Calculated properties

compound & space group & case & functional & remark & result & observed \\
\hline
MnYbO4 & I41/amd & - & r2SCAN+U & - & net magnetization 0.15 T; P(E_F) 100 % & - \\
Ta3LaSr2O11 & Immm & - & HSE06 & - & average volume per atom 14 Å³ per atom & volume 13.71 Å³/atom (diffraction) \\
amorphous ITZO (Sn:In:Zn = 41:39:20) & - & - & r2SCAN with HSE06's shift & a learned potential made the glass & n (λ = 633 nm) 2.105 & - \\
Sr4Sb2O & P21/m & - & r2SCAN+rVV10 & - & dE_g/dP 91.5 meV/GPa; calculated hydrostatic deformation potential of the gap (dE_g/dlnV) -2.51 eV; calculated change in the smallest direct energy gap per unit volumetric strain -2.51 eV; bulk modulus 27.4 GPa & - \\
AgLa4Se7 & C2/m & - & BEEF-vdW & - & average DOS within approximately ±0.4 eV of the Fermi level 0.088 states/eV per atom & - \\
ordered AgTe0.5Se0.5S & Cc & - & r2SCAN+rVV10 & - & average self-force constant of Ag 44 N/m; average self-force constant of Te 172 N/m; average self-force constant of Se 99 N/m; average self-force constant of S 102 N/m & - \\
ZrTiTaNb & F-43m & - & r2SCAN & - & DOS at E_F with SOC 1.26 per eV per atom; binding energy per atom relative to free atoms (SOC included) 5.94 eV atom⁻¹ & - \\
EuGeRuO6 & P312 & - & r2SCAN & - & E_above_hull 0.0 meV atom⁻¹; atomisation energy per atom 5.22 eV atom⁻¹; calculated density 6.32 g/cm3 & - \\
orthorhombic perovskite OsNaO3 & - & - & PET-OMat, Reuss's bound at 300 K, on a structure that the potential relaxed and DFT didn't & - & bulk modulus B_0 144 GPa & bulk modulus 152 GPa (orthorhombic perovskite, synchrotron XRD compression to 41 GPa) \\
HfZr2O & C2/c & (31-2) surface & LDA & - & work function 4.0 eV & - \\
BaBi2Te4 & Cmcm & - & r2SCAN+rVV10 & - & B/G 2.59; longitudinal wave velocity 3.00 km/s; transverse sound velocity 1.52 km/s; v_m 1.70 km/s; θ_D 152 K; theoretical minimum κ_L 0.30 W m⁻¹ K⁻¹ & - \\
AgCoRb2H6 & P-3m1 & - & r2SCAN & - & calculated band gap E_g 2.3 eV & - \\